First-principles data

crystal, space group, case, method, bulk modulus [GPa], expt.
TiTaMo2, "Fm-3m, cubic", -, PBEsol, 214, -
hexagonal LiCdBO3, -, -, r2SCAN, 97, -
ordered AlP0.5As0.5, "R-3m, rhombohedral", -, MACE-MPA-0 (machine-learned potential), 93, -
ZrNbCN, "I41md, tetragonal", -, PET-OMat-S (machine-learned potential), 256, -
BeCdSSe, "P3m1, trigonal", -, PBEsol, 63, -
Hf4CN2, "I4/mmm, tetragonal", -, PET-MAD-S 1.6 (machine-learned potential), 191, -
NiCuRu, "P3m1, trigonal", -, PBEsol, 235, -
Tl2OsO2Cl4, "I4/mmm, tetragonal", -, r2SCAN+rVV10, 21, -
Cu3Sc2GaO6, "C2/m, monoclinic", -, PBEsol, 152, -
BaMg2Sb2, "P-3m1, trigonal", -, PBEsol, 40, -
TlScMo2O8, "P-3m1, trigonal", -, r2SCAN+rVV10, 44, -
rock-salt RbCl, "Fm-3m, cubic", -, LDA, 22, "bulk modulus 16.3 GPa (295 K, average of room-temperature measurements in Landolt-Börnstein)"
K3Ag3As2, R-3m, -, r2SCAN+rVV10, 29, -
TiRuAl, "I4mm, tetragonal", -, MACE-MPA-0 (machine-learned potential), 148, -
matlockite-type PbFBr, -, -, PET-OMAD-S (machine-learned potential), 43, -
epsilon-ZrH2, -, pressurized to 10 GPa, PBEsol, 178, ZrH2 (I4/mmm) at ambient pressure: bulk modulus 125 GPa